First-principles data

1. rhombohedral Pt6Te5S in R32: PBEsol volume 20.6 Å³/atom
2. tetragonal ordered Ba0.5Sr0.5CdBiH in P4mm, 1:1 superlattice: r²SCAN volume 25.4 Å³/atom
3. tetragonal SrZrCu2 in P4/mmm: vdW-DF2 volume 22.8 Å³/atom
4. Ca15PbBi32O64 in C2/m: r²SCAN+rVV10 volume 17.0 Å³/atom
5. orthorhombic ScInGa2O6 in Imm2: HSE06 volume 11.3 Å³/atom
6. Cr3Ni in Cmmm: r²SCAN volume 12.3 Å³/atom
7. Y4MgNi in F-43m: r²SCAN volume 26.8 Å³/atom
8. AlB2-type MnB2 in P6/mmm: optB88-vdW volume 7.7 Å³/atom [expt.: volume = 7.93 Å³/atom (diffraction)]
9. tetragonal Ra3SrCa2Mo2O12 in P-4m2: r²SCAN volume 15.0 Å³/atom
10. tetragonal Ti3PtO in I4/mcm: r²SCAN volume 13.6 Å³/atom
11. La6Zn5Ga in Cmmm: r²SCAN volume 26.5 Å³/atom
12. orthorhombic CaMgRh2N2 in Fmmm: HSE06 volume 14.4 Å³/atom
13. orthorhombic La2PdPtZn4 in Amm2: r²SCAN volume 19.9 Å³/atom
14. tetragonal Os5Ga2Si6 in I4122: r²SCAN+rVV10 volume 13.9 Å³/atom
15. TaNb2Co6Ga3 in Immm: PBEsol volume 12.7 Å³/atom
16. monoclinic MgGeO3 in P21/m: r²SCAN+D3(BJ) volume 11.8 Å³/atom [expt.: MgGeO3 (C2/c): volume = 10.88 Å³/atom (293 K, diffraction)]
17. hexagonal ZrNi2Ge in P63/mmc, (0001) plane strained biaxially by +0.8%: PBEsol volume 14.2 Å³/atom
18. tetragonal Pt4NiAg in P4/mmm, ferromagnetic (110) planes stacked antiferromagnetically: r²SCAN volume 14.9 Å³/atom
19. tetragonal Er2Cu2In in P4/mbm: r²SCAN volume 20.3 Å³/atom
20. cubic ZrAuAl in F-43m, (001) plane strained biaxially by +2%: EAM (force field) volume 22.8 Å³/atom
21. monoclinic Co2NiSi3P6 in C2, (010) plane strained biaxially by +1.2%: r²SCAN volume 16.7 Å³/atom
22. orthorhombic ordered Mg0.5Cd0.5NpO4 in Cmmm: r²SCAN+U volume 13.2 Å³/atom
23. cubic Cu3IrIn8 in Pm-3m, at a pressure of 4.5 GPa: SevenNet-0 (machine-learned potential) volume 20.7 Å³/atom
24. monoclinic K3Ce3HgSe8 in C2/m: r²SCAN+rVV10 volume 31.3 Å³/atom